First-principles data

Sc2CrMoN4 (space group P1); r2SCAN meta-GGA; energy by which the lowest altermagnetic ordering is favored over its best non-AM competitor -1.0 meV per magnetic atom
TaMnIrPt (space group Pmmm); r2SCAN meta-GGA; D(EF) 0.50 per eV per atom
body-centered tetragonal indium; DFT-LDA; cell volume per atom 24.7 Å3/atom [experiment: volume = 26.14 Å³/atom (diffraction)]
gallium vanadate (GaVO4) (space group I-4), valence-band holes; r2SCAN + spin-orbit coupling (remark: The holes are so heavy that they may hop rather than move in bands, which the calculation assumes); 600 K Seebeck coefficient when doped to 1e+18 carriers per cubic centimeter 890 uV/K; 600 K Seebeck coefficient when doped to 1e+19 carriers per cubic centimeter 692 uV/K; 600 K Seebeck coefficient when doped to 1e+20 carriers per cubic centimeter 494 uV/K; 600 K Seebeck coefficient when doped to 1e+21 carriers per cubic centimeter 294 uV/K
Pd8PtAl2 (space group C2/m); r2SCAN meta-GGA; imaginary part of the interband dielectric function at 0.5 eV 95; imaginary part of the interband dielectric function at 0.75 eV 71; imaginary part of the interband dielectric function at 1 eV 53; imaginary part of the interband dielectric function at 1.25 eV 45; imaginary part of the interband dielectric function at 1.5 eV 35; imaginary part of the interband dielectric function at 2 eV 22
AuTaF6 (space group P42/mcm); rSCAN; calculated smallest direct gap 2.164 eV
LiAl3P2Te2 (space group P-4m2); r2SCAN+rVV10; K0 53 GPa
Sc3Ni2Si3 (space group Cmcm), (041)-oriented surface, non-spin-polarized; r2SCAN meta-GGA; vacuum work function 3.49 eV
Mn3Ga2Al2 (space group C2/m), (10-1)-oriented surface; r2SCAN meta-GGA; vacuum work function 4.21 eV
Cs3IF2 (space group Immm); r2SCAN+rVV10; mean Cs Bader volume 38.3 Å³; mean I Bader volume 62.2 Å³; mean F Bader volume 18.8 Å³
MgAlO(PO4) (space group P21/c), evaluated at temperature T = 600 K; r2SCAN meta-GGA; phonon frequency below which 50% of the heat is carried for a grain size of 100 nm 86 cm^-1; phonon frequency below which 90% of the heat is carried for a grain size of 100 nm 304 cm^-1
NaMnAs (space group P4/nmm), evaluated at temperature T = 300 K; r2SCAN meta-GGA; phonon frequency below which 50% of the heat is carried for a grain size of 100 nm 76 cm^-1; phonon frequency below which 90% of the heat is carried for a grain size of 100 nm 165 cm^-1
Li4Bi3 (space group Pmmm); r2SCAN meta-GGA; minimum plasma energy over polarizations 1.78 eV; principal plasma energy ratio ħω_p,mid/ħω_p,max 0.63; α_sol (flat surface) 26 %; localized surface plasmon resonance quality factor −ε1/ε2 at 633 nm 1.22; reflectivity at 633 nm 70 %
LaMgZn (space group Pmma); r2SCAN meta-GGA; La 5d projected DOS at the Fermi level (states/eV per La atom) 1.26; La 4f projected DOS at the Fermi level (states/eV per La atom) 0.13; Zn 3d projected DOS at the Fermi level (states/eV per Zn atom) 0.012
RuC4O4 (space group Ibam); r2SCAN+rVV10; mean Ru Bader volume 14.7 Å³; mean C Bader volume 9.7 Å³; mean O Bader volume 19.7 Å³
ordered Mg0.75Cd0.25Te (space group P-43m); HSE06+D3; E_f -0.84 eV per atom